Laboratory data

By experiment, one obtains for LiAlSiO4 (P6422, 84 atoms per cell, 296 K, diffraction) a volume of the conventional unit cell of 1069 Å³. By experiment, one obtains for C8H4F4N2O (P-1, 38 atoms per cell, 296 K, diffraction) a volume of the conventional unit cell of 418.4 Å³. Measurements on PtFe3N (cubic, Pm-3m, 5 atoms per cell, 293 K) yield a volume of the conventional unit cell of 57.38 Å³. Measurements on K2ZrF6 (C2/c, 36 atoms per cell, 295 K, diffraction) yield a volume of the conventional unit cell of 521.7 Å³. By experiment, one obtains for BaTiO3 (tetragonal perovskite, P4mm, 5 atoms per cell, 298 K) a volume of the conventional unit cell of 63.52 Å³. By experiment, one obtains for Ir (fcc, Fm-3m, 4 atoms per cell, synchrotron powder XRD) a volume of the conventional unit cell of 56.49 Å³. Measurements on BaGe2 (I41/amd, Z = 4, diffraction) yield a volume of the conventional unit cell of 335.2 Å³. By experiment, one obtains for GaP3H2O10 (P21/c, Z = 4, diffraction) a volume of the conventional unit cell of 720.5 Å³. Measurements on CsPbBr3 (cubic perovskite, Pm-3m, 5 atoms per cell) yield a volume of the conventional unit cell of 202.7 Å³. By experiment, one obtains for VPt3 (Pm-3m, 4 atoms per cell, diffraction) a volume of the conventional unit cell of 57.96 Å³. Measurements on GaNb4S8 (F-43m, 52 atoms per cell, X-ray diffraction) yield a volume of the conventional unit cell of 1006 Å³. Measurements on CdO (NaCl type, Fm-3m, 8 atoms per cell) yield a volume of the conventional unit cell of 104.5 Å³. By experiment, one obtains for Li3N (P63/mmc, Z = 2, experimental value quoted from Beister et al. 1988) a volume of the conventional unit cell of 68.95 Å³. By experiment, one obtains for Lu4Ge6Ru7 (Im-3m, Z = 2, diffraction) a volume of the conventional unit cell of 559.3 Å³. Measurements on NaF (rock salt, Fm-3m, 8 atoms per cell, X-ray diffraction) yield a volume of the conventional unit cell of 98.29 Å³. By experiment, one obtains for AlCr2Co (F-43m, Z = 4, room-temperature XRD) a volume of the conventional unit cell of 193.5 Å³.